Computed values

We ran DD-RSH-CAM on a chlorine-for-oxygen substitution (Cl_O) in rhombohedral BiBaO₃ and found that its transition level above valence band (+1/-1) is 0.72 eV and its transition level below conduction band (+1/-1) is 0.22 eV.
When L12 AuCu₃ [Pm3̄m] is calculated with DFT (r2SCAN), the volume is 13.0 Å³ per atom. In experiments on it, the volume is 13.08 Å³/atom (diffraction).
We ran hybrid DFT (HSE06) on Na5PbO5 [C2/m] and found that its theoretical gap of one spin is 2.65 eV.
When FeZnGeO₄ [P4₁22] is calculated with r2SCAN+U, the formation energy is -1.77 eV per atom.